Measured properties

## ZrHg3S2Cl6 (P21/c, Z = 2, diffraction)
Lab-measured results
unit-cell volume: 627.9 Å³

## Mn3AlN (Pm-3m, 5 atoms per cell, polycrystal, 298 K, XRD)
Lab-measured results
unit-cell volume: 57.27 Å³

## Li2GaRh (F-43m, 16 atoms per cell, diffraction)
Lab-measured results
unit-cell volume: 219.5 Å³

## Lu5Ni19B6 (P6/mmm, 30 atoms per cell, diffraction)
Lab-measured results
unit-cell volume: 363.1 Å³

## Rb2NiF4 (tetragonal, I4/mmm, 14 atoms per cell, X-ray powder diffraction)
Lab-measured results
unit-cell volume: 229 Å³

## LaRu2 (Fd-3m, Z = 8, diffraction)
Lab-measured results
unit-cell volume: 457.1 Å³

## CH2N2 (Pnma, 40 atoms per cell, 150 K, diffraction)
Lab-measured results
unit-cell volume: 380.9 Å³

## PrB4 (tetragonal, UB4 type, P4/mbm, Z = 4, X-ray diffraction)
Lab-measured results
unit-cell volume: 213.1 Å³

## Pd2Hg5 (tP14, P4/mbm, 14 atoms per cell)
Lab-measured results
unit-cell volume: 271.4 Å³

## Mo2PbSe2O11 (P-1, 32 atoms per cell, 200 K, diffraction)
Lab-measured results
unit-cell volume: 473.3 Å³

## K2CaP2O7 (P21/c, 48 atoms per cell, 293 K, diffraction)
Lab-measured results
unit-cell volume: 702.6 Å³

## BiTeI (P3m1, 3 atoms per cell)
Lab-measured results
unit-cell volume: 111.4 Å³